Task: estimate the r2SCAN meta-GGA result for Pd₂BiTe [#187] (+2.4% axial strain in the [11̄00] direction).
Answer: lattice constant a 4.309 Å, lattice constant c 5.662 Å, density 10.22 g/cm³, mean distance to the nearest neighbour 2.827 Å, shortest distance from Te to its first shell of neighbours 2.833 Å and longest distance from Te to its first shell of neighbours 2.851 Å

Task: estimate the PET-OMat-S (machine-learned potential) result for TiRuCoP2 [I-4m2].
Answer: elastic constant C44 6.80 GPa, Poisson's ratio (Hill average) 0.418, longitudinal speed of sound in a polycrystal 5.883 km/s, transverse speed of sound in a polycrystal 2.207 km/s and elastic Debye temperature 314.9 K

Task: estimate the rev-vdW-DF2 result for Bi₂Te₃ [#12] (external pressure of 0.5 GPa).
Answer: volume 33.4 Å³/atom
Measurements on Bi2Te3 (R-3m) at ambient pressure find a volume of 33.87 Å³/atom (diffraction).

Q: What does r2SCAN+rVV10 give for SrNi [R-3m]?
A: The formation energy is -0.01 eV/atom.

Q: What does r2SCAN+rVV10 give for LiOH(001) on a Cu₂ZnSnS₄(001) substrate?
A: The work of separation is 0.478 J/m², the shortest distance across is 2.14 Å and the interface dipole is -2.96 eV.

Q: What does TASK give for Sc(TeO₃)F [#11]?
A: The theoretical band gap is 4.24 eV.

Task: estimate the r2SCAN meta-GGA result for Ba3Lu4O9 [R3].
Answer: lattice constant a 5.999 Å, lattice constant c 24.87 Å, density 8.072 g/cm³, mean distance to the nearest neighbour 2.270 Å and mean distance from Ba to its 3 nearest neighbours 2.720 Å
In the lab, Ba3Lu4O9 (R3) shows a = 6.03, c = 24.753 Å.

Q: What does r2SCAN+rVV10, against HSE06's band edges give for interstitial H in β-As2Te3 [R-3m] (remark: relaxed again to a volume 9% larger than its try's)?
A: The defect's deepest level, from the nearer band edge is 0.13 eV, the defect's donor level, below the conduction-band bottom is 0.13 eV, the defect's acceptor level, above the valence-band top is 0.39 eV and the formation energy of interstitial H⁺ at the valence-band top is 1.17 eV.